tetragonal Pd7ScP2 [I4/mmm, tetragonal] was studied in DFT (r2SCAN), where its volume-normalised absorption cross-section of a small spherical particle in water over 400–700 nm equals 15 μm²/μm³ and its volume-normalised absorption cross-section of a small spherical particle in water over 700–1350 nm equals 4.6 μm²/μm³.
Within DFT-PBEsol, Rh2AgZn3 [Cmmm] is found to have a B0 of 170 GPa.
triclinic Au6Pd3Mn [P-1, triclinic] was studied in DFT (r2SCAN), where its magnetization M equals 0.00 μ_B/atom.
rhombohedral NdNaSe2 [R-3m, rhombohedral] was studied in hybrid DFT (HSE06), where its high-frequency relative permittivity equals 5.46, its refractive index (RI) equals 2.34, its birefringence equals 0.273, its below-gap reflectance equals 0.160 and its electronic polarizability equals 15.3 Å³ per formula unit.
Within PBEsol + spin-orbit coupling, tetragonal Ga2Au2Sr [P4/nmm, tetragonal] is found to have a maximum phonon energy of 24 meV.
Within PET-OMat-S (machine-learned potential), rhombohedral Pd6Te [R-3m, rhombohedral] is found to have a lowest zone-center optical phonon frequency (negative if imaginary) of 72.84 cm^-1.
Within SevenNet-l3i5 (machine-learned potential), tetragonal PtY2O2 [I4/mmm, tetragonal] (remark: without LO-TO splitting) is found to have a highest phonon wavenumber at q = 0 (without LO–TO splitting) of 534 cm^-1.
trigonal Cr2BiCsO8 [P-3, trigonal] was studied in DFT (r2SCAN), where its occupation n_5p per Cs atom equals 6.0, its centroid of the occupied Cs 5p PDOS (E_VBM = 0) equals -6.00 eV, its occupation n_6s per Bi atom equals 1.7, its centroid of the occupied Bi 6s PDOS (E_VBM = 0) equals -7.60 eV, its occupation n_6p per Bi atom equals 1.1 and its centroid of the occupied Bi 6p PDOS (E_VBM = 0) equals -4.38 eV.
Within strained cells' stresses (r2SCAN+rVV10), tetragonal ThBiNSe2 [P4/nmm, tetragonal] (temperature: 600, bands: hse06, carriers: holes, doping: 19) is found to have a P-wave modulus (AMSET input) of 97 GPa.
ZnAlON [I41md] was studied in r2SCANh, where its theoretical minimum direct energy gap equals 4.33 eV, its mass per unit volume equals 5.58 g/cc and its ΔE vs. competing phases equals 201 meV per atom.
Within DFT (r2SCAN), tetragonal Cu3MgLa2Ge4 [P-4m2, tetragonal] is found to have a mean Bader basin volume V_Bader of La of 22.1 Å³, a mean Bader basin volume V_Bader of Mg of 6.2 Å³, a mean Bader basin volume V_Bader of Cu of 15.8 Å³ and a mean Bader basin volume V_Bader of Ge of 23.2 Å³.
rhombohedral Al7Ag2Y3 [R-3m, rhombohedral] was studied in DFT (r2SCAN), where its occupation n_4d per Y atom equals 2.2, its occupied Y 4d band centre relative to EF equals -1.93 eV, its occupation n_4d per Ag atom equals 9.7, its occupied Ag 4d band centre relative to EF equals -5.94 eV, its occupation n_3p per Al atom equals 2.4 and its occupied Al 3p band centre relative to EF equals -3.28 eV.
hexagonal mercurous iodide [P63mc, hexagonal] (at 0.5 GPa) was studied in r2SCAN+D3(BJ), where its volume per atom equals 37.1 Å^3/atom. Measurements on HgI (I4/mmm) at ambient pressure find a volume of 34.92 Å³/atom (150 K, diffraction).
tetragonal Al4Co5 [I4/mmm, tetragonal] (-4.5% biaxial strain in the (001) plane, other dimensions held) was studied in DFT (LDA), where its theoretical bandgap energy equals 0.00 eV.
tetragonal U2N2Te [I4/mmm, tetragonal] (+1.8% shear strain between [100] and [001]) was studied in hybrid DFT (HSE06) (remark: doubtful), where its theoretical bandgap energy equals 0.42 eV.
Within DFT (r2SCAN), tetragonal MgAgSe2 [P4/mmm, tetragonal] is found to have a real relative permittivity (n² − k²) at 633 nm of -1.3 and an imaginary relative permittivity (2nk) at 633 nm of 5.1.
Within r2SCAN+rVV10, the TiSi2(010) (Cmcm)/BeS(110) interface (remark: this method failed a lab check: work of separation) is found to have a work of separation of 1.07 J/m2.
Within DFT (r2SCAN), L21 AlCrFe2 is found to have a magnetization M of 0.00 μ_B/atom. As measured, it has a saturation moment per atom of 0.417 μB (L21, 4.2 K).
a vertical PtSeS/PdS2 heterostructure of monolayers was studied in r2SCAN+rVV10 with HSE06 band edges, where its conduction band offset (PtSeS relative to PdS2) equals -0.484 eV.
trigonal Ge9Si7 [P3m1, trigonal] was studied in hybrid DFT (HSE06), where its theoretical width of the largest electronic gap close to EF equals 0.872 eV and its theoretical gap between the highest occupied and lowest unoccupied levels equals 0.872 eV.
Within r2SCAN with HSE06 band edges, a Dy_Y center in monoclinic YCN2F [P21/m, monoclinic] (in equilibrium with the phases into which the crystal would decompose) is found to have a formation energy E_f of the defect with charge 0 for a Fermi level at the top of the valence band of 0.17 eV.
Within r2SCAN+rVV10 with HSE06 band edges, a Sb_As center in stibioclaudetite (SbAsO3) (in the growth that favours it most) is found to have a formation energy E_f of the defect with charge 0 for a Fermi level at the top of the valence band of 0.21 eV, a formation energy E_f of the defect with charge -1 for a Fermi level at the top of the valence band of 4.46 eV, a formation energy E_f of the defect with charge -3 for a Fermi level at the top of the valence band of 12.07 eV and a formation energy E_f of the defect with charge -4 for a Fermi level at the top of the valence band of 17.01 eV.
Within r2SCAN+rVV10, Fr2U3S8 [C2/m] is found to have a dNN(U–S) of 2.59 Å and a dNN(Fr–S) of 3.48 Å.
Within r2SCAN + spin-orbit coupling, conduction electrons in monoclinic C7H2Ag2O6 [C2/c, monoclinic] (remark: The electrons are so heavy that they may hop rather than move in bands, which the calculation assumes) is found to have a peak thermoelectric power factor per relaxation time at 300 K of 9.8 ×10¹⁰ W/(m K² s) and a peak thermoelectric power factor per relaxation time at 600 K of 9.4 ×10¹⁰ W/(m K² s).
Within BEEF-vdW, a neutral V_W center (next to 4 Ta and 4 W) in orthorhombic MoW2Ta [Pmmm, orthorhombic] (32-atom cell, from the pure elements) (remark: doubtful: it includes the strain energy of another functional's geometry) is found to have a formation enthalpy of 3.79 eV.
Within DFT (r2SCAN), monoclinic ZnCu2SiS2Te2 [C2, monoclinic] (+0.75% biaxial strain in the (001) plane) is found to have a lowest zone-center optical phonon frequency (negative if imaginary) of 68.70 cm^-1.
orthorhombic AlGa2Zr2 [Fdd2, orthorhombic] was studied in DFT (r2SCAN), where its B0 equals 122 GPa.
Within DFT (r2SCAN), Pb4Ga4GeS12 [P-421c] (+2.4% biaxial strain in the (001) plane) is found to have an elastic strain energy of 5.467 meV per atom and a mean in-plane stress (negative in compression) of 1.417 GPa.
Within r2SCAN+rVV10, tetragonal Sn2TlCl5 [I4/mcm, tetragonal] is found to have a density of states effective mass for electrons of 1.6 m_0, a Nc at 300 K of 5.2e+19 cm⁻³, an energy of the next conduction band above the lowest one of 0.33 eV, an effective mass of holes of 1.9 m_0, a density-of-states mass md* for holes of 5.0 m_0 and a NV (300 K) of 2.8e+20 cm⁻³.
In on Ge's site in α-GeTe [R3m] was studied in r2SCAN+rVV10 with HSE06 band edges (remark: further charges may be stable), where its number of unpaired electrons in the 0 charge state equals 1 and its number of unpaired electrons in the -1 charge state equals 0.00.
orthorhombic AuRbO2 [Cmcm, orthorhombic] was studied in DFT (r2SCAN), where its occupation n_4p per Rb atom equals 6.0, its centroid of the occupied Rb 4p PDOS (E_VBM = 0) equals -10.01 eV, its occupation n_5d per Au atom equals 8.8, its centroid of the occupied Au 5d PDOS (E_VBM = 0) equals -4.13 eV, its occupation n_2p per O atom equals 5.0 and its centroid of the occupied O 2p PDOS (E_VBM = 0) equals -2.88 eV.
Within BEEF-vdW, the orthorhombic PtSbSe(010) surface [Pmn21, orthorhombic] (15.5 Å film) is found to have a density of states within about 0.2 eV of the Fermi energy of 0.497 states/eV per atom.